Computed values

GeS (space group #74), at p = 1.5 GPa by vdW-DF-cx => V/N 25.4 Å^3/atom; vs measured: GeS (Pnma) at ambient pressure: volume 20.48 Å³/atom (diffraction)
Co3Si (space group #194), under uniaxial strain of -1.5% in the [1-100] direction by MACE-MPA-0 (machine-learned potential) => V/N 10.6 Å^3/atom
Ta2O5 (space group C2/m) by DFT-r2SCAN (remark: doubtful: it relaxed to a cell whose proportions differ from the given one's by over 8%) => V/N 17.5 Å^3/atom; vs measured: Ta2O5 (Pmmm): volume 12.73 Å³/atom (diffraction)
Ir2BiSbP2 (space group #4) by DFT-HSE06 => V/N 18.9 Å^3/atom
Hf7ZrO16 (space group #1) by DFT-HSE06 => V/N 11.2 Å^3/atom
Ba2GaAsTe5 (space group #36) by r2SCAN+rVV10 => V/N 34.1 Å^3/atom
Y4MnN5 (space group #63) by DFT-r2SCAN => V/N 14.3 Å^3/atom
YNbN2 (space group #166) by HSE12s+SOC => V/N 12.0 Å^3/atom
D019 MoCo3 (space group P63/mmc) by DFT-PBEsol => V/N 11.1 Å^3/atom; vs measured: volume 11.69 Å³/atom (diffraction)
Ti5Bi (space group #189) by DFT-r2SCAN => V/N 18.4 Å^3/atom
CaAuZn2Si (space group #107), under uniaxial strain of -2.4% in the [100] direction by r2SCAN+SOC => V/N 18.4 Å^3/atom
Mg2HfIn (space group #123) by MACE-MPA-0 (machine-learned potential) => V/N 21.5 Å^3/atom
K2Li4SbAs (space group #25), (001) in-plane biaxial strain of +2.25% by SCAN => V/N 26.1 Å^3/atom
Ca2RhSnO6 (space group #14) by DFT-r2SCAN => V/N 11.9 Å^3/atom
Li2TaVSe4 (space group #187) by DFT-r2SCAN => V/N 17.9 Å^3/atom
NiCu3Al (space group #160) by SevenNet-l3i5 (machine-learned potential) => V/N 12.4 Å^3/atom
HfCoGe2 (space group #129) by DFT (LDA) => V/N 14.9 Å^3/atom
LaCuPI (space group #166) by r2SCAN+rVV10 => V/N 26.4 Å^3/atom
Cu4OI2 (space group #16) by r2SCAN+rVV10 => V/N 20.8 Å^3/atom
La4FeCuCo2Ge8 (space group Cm), at 7.5 GPa by DFT-r2SCAN => V/N 18.2 Å^3/atom
CuSbS3 (space group #62) by DFT-HSE06 => V/N 24.3 Å^3/atom
VI2Br (space group #12) by r2SCAN+U+rVV10 => V/N 33.3 Å^3/atom
cubic antiperovskite K3OI by DFT (LDA) => V/N 27.1 Å^3/atom; vs measured: volume 29.49 Å³/atom (diffraction)
VAg6In (space group #123) by DFT-r2SCAN (remark: not the ground state) => V/N 17.8 Å^3/atom